First-principles data

Compound, Symmetry, System, Functional, Remark, Calculated band gap [eV], experiment
Sc2CoIn, P4/mmm, "(100) biaxial strain, ε = -1.5%", HISS, -, 0.00, -
Rb3Er3PuS8, R-3m, -, HSE06, 4f levels left out, 1.96, -
Cu2Au5Al, Pbam, -, r2SCAN, -, 0.00, -
CaNi3Si2, C2/m, -, HSE06, -, 0.00, -
ordered Hg0.4Zn0.6Se0.6Te0.4, Cm, -, B3LYP, -, 1.04, -
RbS2IO8, C2/m, -, r2SCAN, -, 3.16, -
TlCuOsBr6, P312, -, HSE06, -, 0.45, -
Ag2CdSnSe2Te2, C2, -, HSE06, -, 0.69, -
InAl6N7, R3m, -, HSE06, -, 2.53, -
Ge7Nb3N12, P63/mcm, -, r2SCAN, -, 0.00, -
Tl3AgMn2Se6, C2/m, -, r2SCAN, -, 0.00, -
Mg3RhCu2, -, "film with its surfaces parallel to the (110) planes, approx. thickness 9 Å, Ag instead of the outermost Mg", HSEsol, -, 0.00, -
Li2PmCoH8, P-3m1, -, HSE06, 4f levels left out, 2.08, -
thiospinel CuIr2S4, Fd-3m, -, r2SCAN+rVV10, -, 0.00, "CuIr2S4 (triclinic charge-ordered low-temperature phase, P-1): band gap = 0.15 eV (single crystal, infrared reflectance)"
GaAl2NP2, P3m1, "(0001) biaxial strain, ε = -0.5%", PBEsol, -, 0.00, -
TlFeBr5, P-1, -, HSE06, -, 2.20, -
Co2NiAl5 (100) surface, I4mm, film thickness 9.9 Å, HSE06, -, 0.00, -
Hf3ZrO, Pm-3m, -, r2SCAN, -, 0.00, -
Fe3O5, C2/c, -, r2SCAN+U, -, 0.00, -
CuMn2InTe4, I-42m, -, r2SCANh, -, 1.88, -
Zr5P2S4, R-3m, -, HSE06, -, 0.00, -
Rb3BiNp2Se6, C2/m, -, HSE06, -, 2.14, -
InGa3NAs3, Pm, -, HSE06, -, 0.00, -
BaO3, P-421m, -, HSE06, -, 4.26, -
Sc4MgRuGa2, R-3m, -, r2SCAN, -, 0.00, -
AgNi2Te3, P-3m1, -, r2SCAN, -, 0.00, -
In4Si3GeO14, R-3m, -, HSE06, -, 3.52, -
PbSn4S8, R-3m, -, HSE06, -, 0.00, -
Al2SiSe, I-42d, -, HSE06, -, 1.78, -
Sr3GeO5, Pa-3, -, HSE06, -, 5.27, -
Rb5PuO6, C2/m, -, HSE06, -, 3.47, -
wurtzite ZnS, P63mc, on the r2SCAN structure, G0W0 from HSE06, -, 4.03, "band gap = 3.91 eV (2H, 2 K, gap at Gamma)"